Simulation summary

compound; symmetry; case; method; remark; V/N [Å3/atom]; experimental value
Cu17Au5Bi2; I4/mmm; -; r²SCAN; -; 15; -
Sc6S2OSe6; Imm2; (001) biaxial strain, ε = -2.4%; HSE; -; 32; -
YCoP; P63/mmc; -; r²SCAN; -; 17; -
monoclinic Rb2KInF6; -; -; r²SCAN; -; 19; volume 18.60 Å³/atom (143 K, diffraction)
Hf2N2Se; P6_3/mmc; (0001) biaxial strain, ε = +1.5%; PET-OMat-S (machine-learned potential); -; 15; -
GdSnTe; P4/nmm; -; r²SCAN; -; 29; -
CsCl-type YCd; -; -; r²SCAN; -; 26; volume 25.72 Å³/atom (diffraction)
V3Mn6Zn2Cd; Cmmm; -; GGA-PBEsol; doubtful; 13; -
Cd5Se3Te2; R3m; +0.75% uniaxial strain along [0001]; r²SCAN; -; 31; -
Ni4BPb; P4/mmm; -; optB88-vdW; -; 13; -
HfTiMoPt; F-43m; -; r²SCAN; -; 17; -
Y2RuPt3Ge4; P-4m2; -; r²SCAN; -; 18; -
Sc2FeCuCo4C2; I4/mmm; P = 8 GPa; SevenNet-l3i5 (machine-learned potential); -; 11; -
PbVO2(PO4); P2_1/c; -; r²SCAN; -; 13; volume 12.87 Å³/atom (diffraction)
ScSe5; Cmcm; -; r²SCAN+rVV10; -; 26; -
MgYCu2; Fm-3m; -; HISS; -; 19; -
PtNiGe2Si2; R-3m; -; MACE-MPA-0 (machine-learned potential); -; 16; -
Y3ScSn2; Ibam; -; r²SCAN; -; 28; -
Sr2PbB3P3O15; C2; -; r²SCAN; -; 12; -
MnPt2Al; Cmmm; -; DFT-LDA; not the ground state; 14; -
Hf2CSb; P63/mmc; -; r²SCAN; -; 17; -
HfTiPdAu; P4mm; -; r²SCAN; -; 17; -
CrTiNb8O7; P4/mmm; -; r²SCAN; -; 13; -
NaCa2Ga4; Immm; -; MACE-MPA-0 (machine-learned potential); doubtful: it relaxed to a cell whose proportions differ from the given one's by over 8%; 24; -
MgZrZn; P4/nmm; -; HSE; -; 20; -
Ca5Mg2In; Pbam; -; r²SCAN; -; 33; -
InHf3N2; P6_3/mmc; -; r²SCAN; -; 15; -
AgTaWO6; R3; -; r²SCAN+rVV10; -; 13; -
Si7Ge9; P3m1; +0.8% uniaxial strain along [0001]; GGA-PBEsol; -; 22; -
CdAs2; I4122; -4.5% biaxial strain in the (110) plane; r²SCAN; -; 24; -
MgCdTe2; Pmc2_1; -; MACE-MPA-0+D3(BJ) (machine-learned potential); -; 34; -
La2H2ClI3; P3m1; -; PET-OMat-S+D3(BJ) (machine-learned potential); -; 27; -